Computed values

r²SCAN run on Sr2MnHfS5 (Cmc21) finished: magnetic moment = 0.00 μB per atom
PBEsol+DMFT run on MnCu5As (P4/mmm) finished: largest long-lived d-shell local moment in the paramagnetic state = 3.605 μ_B, largest instantaneous d-electron local moment = 3.724 μ_B
r²SCAN run on Rh5GaSn2 (Pbam) finished: nearest-neighbour bond length d(Rh–Ga) = 2.53 Å, nearest-neighbour bond length d(Rh–Sn) = 2.64 Å
r²SCAN run on wurtzite GaAs finished: Bader partial charge averaged over Ga sites = 0.77 e, Bader partial charge averaged over As sites = -0.77 e
r²SCAN run on Mg2AsN3 (Cmc21), at 600 K finished: phonon thermal conductivity (κph) = 19 W m⁻¹ K⁻¹, κL (isotopically pure) = 19 W m⁻¹ K⁻¹, phonon thermal conductivity κph in grains of size 100 nm = 12 W m⁻¹ K⁻¹, phonon thermal diffusivity Dph = 6.1 mm²/s, volumetric heat capacity at constant volume = 3.10 MJ/(m³ K), mode-heat-capacity-weighted average anharmonic linewidth as a percentage of frequency = 1.5
diffusion Monte Carlo on cohesion (with LDA's fixed nodes, against r²SCAN) run on BaSr2(AsO4)2 (R-3m) finished: diffusion Monte Carlo correction to the cohesive energy = 0.00 eV per atom
r²SCAN+rVV10 with HSE06 band edges run on C10Cl8 (P21/c), v_C defect, site 4e at 0.34 0.06 0.3, in equilibrium with the phases into which the crystal would decompose finished: formation energy E_f of the defect with charge 0 for a Fermi level at the top of the valence band = 1.62 eV, formation energy E_f of the defect with charge -1 for a Fermi level at the top of the valence band = 2.90 eV, formation energy E_f of the defect with charge -2 for a Fermi level at the top of the valence band = 6.01 eV
LAK run on LiZrCu4 (F-43m) (remark: doubtful: it includes the strain energy of another functional's geometry) finished: ΔHf = -0.05 eV per atom
r²SCAN run on Y4CuAl3 (P4/mmm) finished: volume-normalised absorption cross-section of a small spherical particle in water over 400–700 nm = 14 μm²/μm³, volume-normalised absorption cross-section of a small spherical particle in water over 700–1350 nm = 4.6 μm²/μm³
r²SCAN run on MgPd6Ag5 (Cmmm) finished: resistivity–mean free path product along the worst axis = 15.1 ×10⁻¹⁶ Ω m²
GGA-PBEsol run on La2AuGe (P4/mmm) finished: unit-cell parameter a = 3.643 Å, c-axis length = 7.645 Å
r²SCAN+U run on Rb2Mg3NpF12 (R-3m) finished: formation energy relative to the convex hull = 58 meV atom⁻¹, theoretical density = 4.46 g cm⁻³
r²SCAN+U run on CaNiCoF6 (P42nm), at 300 K finished: κ_lat (a axis) = 3.5 W m⁻¹ K⁻¹, b-axis lattice thermal conductivity = 3.5 W m⁻¹ K⁻¹, κL,c = 5.0 W m⁻¹ K⁻¹
Meep, on r²SCAN run on Sc3Zn3O (Fd-3m) finished: polarization extinction ratio (PER) of the wire grid at 365 nm = 25.0 dB, TM transmittance of the wire-grid polarizer at 365 nm = 65 %
r²SCAN run on Gd2OSeF2 (P63/m) finished: bulk modulus K = 93 GPa
r²SCAN + spin-orbit coupling run on TeCl (C2/m) finished: magnitude of the valence-band spin splitting = 0.00 meV, valence-band spin-splitting coefficient α = 0.00 eV Å, magnitude of the conduction-band spin splitting = 0.00 meV, linear spin-splitting coefficient of the conduction band = 0.00 eV Å
r²SCAN run on Au2Ga2Sb (P63/mmc) finished: elastic stiffness C11 = 109 GPa, elastic stiffness C12 = 87.4 GPa, elastic stiffness C13 = 65.1 GPa, elastic stiffness C33 = 136 GPa, elastic stiffness C44 = 22.3 GPa
CAM-B3LYP run on Zn2TiO4 (P-3m1) (remark: without LO-TO splitting) finished: highest-frequency Γ mode without LO–TO splitting = 795 cm-1; vs experimental value: Zn2TiO4 (alloy, Fd-3m): highest zone-centre phonon 721 cm⁻¹ (295 K, polarized Raman)
r²SCAN run on InAsO3 (R3m) finished: wavenumber of the most intense infrared band = 610 cm-1, intensity of the strongest infrared line = 1602 km/mol, combined IR intensity of all vibrational modes = 2922 km/mol, frequency of the highest polar LO mode = 759 cm-1
r²SCAN run on SmPt3S4(211) surface (Pm-3n) finished: r²SCAN adsorption energy E_ads of molecularly adsorbed CH4 = -0.31 eV
GGA-PBEsol run on TiMo4Co (C2/m), on the lattice of TiMo4Al finished: magnetic moment = 0.29 μB per atom
r²SCAN run on Ru4GaAl3 (Pmmm) finished: volume-normalised absorption cross-section of a small spherical particle in water over 400–700 nm = 27 μm²/μm³, volume-normalised absorption cross-section of a small spherical particle in water over 700–1350 nm = 2.4 μm²/μm³
r²SCAN run on Fr2Tl2I3Br (Pm) finished: wavenumber of the lowest-lying optical phonon at the Brillouin zone centre (negative if imaginary) = 12.19 cm-1
r²SCAN+U run on MnNpTiO6 (P-31c) finished: theoretical smallest direct gap = 1.79 eV, theoretical band-gap energy (incl. SOC) = 1.55 eV
r²SCAN and HSE06 run on NpO2(IO3) (Pna21) finished: frequency of the highest polar LO mode = 874 cm-1
r²SCAN run on TaAs (I41md) finished: pressure coefficient dω/dp of the highest optical phonon = 1.8 cm-1/GPa, γi of the highest-frequency mode = 1.32, lowest mode gamma of vibrations at 50 cm-1 or higher = 1.3, bulk modulus = 186 GPa
r²SCAN run on ScAu6Zn8 (R-3) finished: DOS at the Fermi level = 0.30 per eV per atom
r²SCAN+rVV10 run on titanium aluminide (110) on top of barium oxide (100) finished: shortest distance across the interface = 1.93 Å, interface dipole barrier = 3.34 eV
r²SCAN+U run on Fe3O4 (Imma) finished: electron density-of-states effective mass = 1.6 m_e, effective density of states for electrons at T = 300 K = 4.9e+19 cm⁻³, energy difference from the first conduction band to the next with the same spin = 0.17 eV, E_CBM(opposite spin) − E_CBM = 0.77 eV, mh* = 2.9 m_e, mdh* = 2.6 m_e
r²SCAN+rVV10 run on P3121 IrGe4(0001) on C2/m HgCdO2(100) finished: shortest distance across the interface = 1.75 Å
mTASK run on D0a NbNi3(001) surface, 13.5 Å film finished: theoretical band gap = 0.00 eV
HSE run on Sr2InTaO6(001) surface (P21/c), outermost layer O, subsurface 2 Sr, from the bulk band edges finished: VBM depth below vacuum = 5.24 eV